Crystal; Space group; Case; Functional; Remark; Result; expt.
Na₂Li₂NiF₆; P3̄1m; -; r²SCAN+U; -; "mean Bader basin volume (Na) 7.9 Å³; mean Bader basin volume (Li) 2.8 Å³; mean Bader basin volume (Ni) 8.9 Å³; mean Bader basin volume (F) 14.4 Å³"; -
vacancy-ordered double perovskite Cs2TeCl6; Fm-3m; (111) surface, 12.0 Å film; PET-OMat-S (machine-learned potential); -; surface energy 0.0 J/m²; -
Ba2Au3Al5; Ibam; -; r2SCAN meta-GGA; -; states at the Fermi level 0.49 per eV per atom; -
CuIn₂WO₄; P2/m; -; r2SCAN meta-GGA; -; formation energy -1.4 eV per atom; -
PbRuTeO6; P312; -2% biaxial strain in the (0001) plane; r2SCAN meta-GGA; -; lowest optical phonon at the zone centre (negative if imaginary) 75.91 cm⁻¹; -
Al₃Mo–a-ZrO₂ interface; -; -; r²SCAN with HSE06 band edges; "a learned potential made the glass; doubtful"; hole barrier 4.17 eV; -
Ir (111) (Fm3̄m) on an InS (010) (Pnnm) substrate, fit 2; -; -; r²SCAN+rVV10; -; "shortest distance across 2.30 Å; interface dipole -0.220 eV"; -
NaPO₂F₂; P1̄; -; r²SCAN shifted to the HSE06 gap; -; "refractive index at long wavelengths 1.40; electronic permittivity 1.97; refractive index at 589 nm 1.41; birefringence at long wavelengths 0.049; birefringence at 589 nm 0.051; Abbe number 90"; -
Cu (100) (Fm3̄m) on a ZnSnAs₂ (100) (I4̄2d) substrate; -; -; r²SCAN+rVV10; this method failed a lab check: work of separation; work of separation 1.88 J/m²; -
Ag₃PbBr₂F₆; C2/m; -; r2SCAN meta-GGA; -; net magnetic moment 0.1 μB per atom; -
CaFeCoGe₂; I4̄m2; -; r2SCAN meta-GGA; -; largest spin moment within a sphere 2.52 μB; -
La₃Zn₈; Immm; -; r2SCAN meta-GGA; -; "elastic constant (C44) 32.0 GPa; elastic constant (C55) 29.2 GPa; elastic constant (C66) 20.6 GPa"; -
L12 FePt₃; -; under uniaxial strain of -1.5% in the [110] direction; GGA-PBEsol; not the ground state; volume 14 Å³ per atom; unstrained FePt3 (Pm-3m): volume 14.42 Å³/atom (diffraction)
ZrPbO₄ (100) surface; I4₁md; 10.4 Å thick film; HSE06 hybrid DFT; -; "mean distance to the nearest neighbour 2.044 Å; distance between the film's outermost nuclei 9.608 Å; shortest distance between two atoms 1.944 Å"; -
HfTiHg; P4/nmm; -; PET-OMAD-S (machine-learned potential); -; lowest optical phonon at the zone centre (negative if imaginary) 60.92 cm⁻¹; -
Mn₃Cr(PO₄)₆; R3; -; r2SCAN meta-GGA; -; "energy above hull 61 meV/atom; cohesive energy 5.09 eV/atom; density 3.24 g/cm³"; -